Task: estimate the r²SCAN result for Li3Ti4O9 in C2/m.
Answer: total magnetic moment per atom 0.00 Bohr magnetons per atom

Q: What does r2SCAN+rVV10 give for AgCoS2 in R3m?
A: The total magnetic moment per atom is 0.00 Bohr magnetons per atom.

Task: estimate the r²SCAN result for PdPtS2 in Pmmm.
Answer: total magnetic moment per atom 0.00 Bohr magnetons per atom

Task: estimate the r2SCAN+rVV10 result for Li3B4N5 in Cm.
Answer: total magnetic moment per atom 0.00 Bohr magnetons per atom

Task: estimate the r2SCAN+rVV10 result for HfTiCu in P4/nmm.
Answer: total magnetic moment per atom 0.00 Bohr magnetons per atom

Task: estimate the r²SCAN result for B4P4N4Se3 in C2/m.
Answer: total magnetic moment per atom 0.00 Bohr magnetons per atom

Q: What does r²SCAN give for Lu2NiMnO6 in P21/c?
A: The total magnetic moment per atom is 0.00 Bohr magnetons per atom.
As measured, it has a saturation moment per atom of 0.52 μB (2.5 K, magnetometry).

Task: estimate the PBE result for Ba(IO3)2 in C2/c.
Answer: total magnetic moment per atom 0.00 Bohr magnetons per atom

Task: estimate the r²SCAN result for TiCuAs in P4/nmm.
Answer: total magnetic moment per atom 0.00 Bohr magnetons per atom

Task: estimate the r²SCAN result for Li2AuSn in F-43m.
Answer: total magnetic moment per atom 0.00 Bohr magnetons per atom

Q: What does PBE give for ordered CsI0.25Br0.75 in Pm-3m?
A: The total magnetic moment per atom is 0.00 Bohr magnetons per atom.

Task: estimate the r2SCAN+rVV10 result for W2CrNiB3 in Cmcm (remark: the magnetic order is undecided).
Answer: total magnetic moment per atom 0.00 Bohr magnetons per atom

Task: estimate the r²SCAN result for Li2MgPt in F-43m.
Answer: total magnetic moment per atom 0.00 Bohr magnetons per atom

Task: estimate the r²SCAN result for Ra2BeF6 in P-3m1.
Answer: total magnetic moment per atom 0.00 Bohr magnetons per atom

Q: What does PBE give for B2 CaHg?
A: The total magnetic moment per atom is 0.00 Bohr magnetons per atom.

Q: What does r2SCAN+rVV10 give for YThTe4I in Amm2?
A: The total magnetic moment per atom is 0.00 Bohr magnetons per atom.

Task: estimate the r2SCAN+rVV10 result for Ba2SbH in P4/nmm.
Answer: total magnetic moment per atom 0.00 Bohr magnetons per atom

Task: estimate the r²SCAN result for Hf3Co2CuSn3 in P3m1.
Answer: total magnetic moment per atom 0.09 Bohr magnetons per atom

Task: estimate the r2SCAN+U result for FePtO3(OH) in P21.
Answer: total magnetic moment per atom 0.00 Bohr magnetons per atom

Q: What does r²SCAN give for RbBaRuO4 in P4/nmm?
A: The total magnetic moment per atom is 0.00 Bohr magnetons per atom.

Task: estimate the PBE result for LiCo6Ge4P2 in P6/mmm.
Answer: total magnetic moment per atom 0.00 Bohr magnetons per atom

Task: estimate the r²SCAN result for Gd3B2N4 in Immm (remark: the magnetic order is undecided).
Answer: total magnetic moment per atom 0.00 Bohr magnetons per atom

Task: estimate the r2SCAN+rVV10 result for Cs2NaGaI6 in Fm-3m.
Answer: total magnetic moment per atom 0.00 Bohr magnetons per atom

Q: What does r²SCAN give for BaPt4Se6 in C2/m?
A: The total magnetic moment per atom is 0.00 Bohr magnetons per atom.

Q: What does r²SCAN give for RhPb6 in P4/mmm?
A: The total magnetic moment per atom is 0.00 Bohr magnetons per atom.

Q: What does r²SCAN give for Ga4PbBi5 in R3m?
A: The total magnetic moment per atom is 0.00 Bohr magnetons per atom.

Task: estimate the r²SCAN result for Rh2GaBi in P63/mmc.
Answer: total magnetic moment per atom 0.00 Bohr magnetons per atom

Q: What does r2SCAN+U give for Mg3NiO4 in P4/mmm?
A: The total magnetic moment per atom is 0.00 Bohr magnetons per atom.

Q: What does r2SCAN+rVV10 give for Ca3Pd2H7 in Immm?
A: The total magnetic moment per atom is 0.00 Bohr magnetons per atom.

Q: What does PBE give for LiMoF4 in P2/c?
A: The total magnetic moment per atom is 0.00 Bohr magnetons per atom.

Q: What does r2SCAN+U+rVV10 give for K3Na2Mn5O10 in Pmmn?
A: The total magnetic moment per atom is 0.00 Bohr magnetons per atom.

Q: What does r²SCAN give for InSnBi7 in R-3m?
A: The total magnetic moment per atom is 0.00 Bohr magnetons per atom.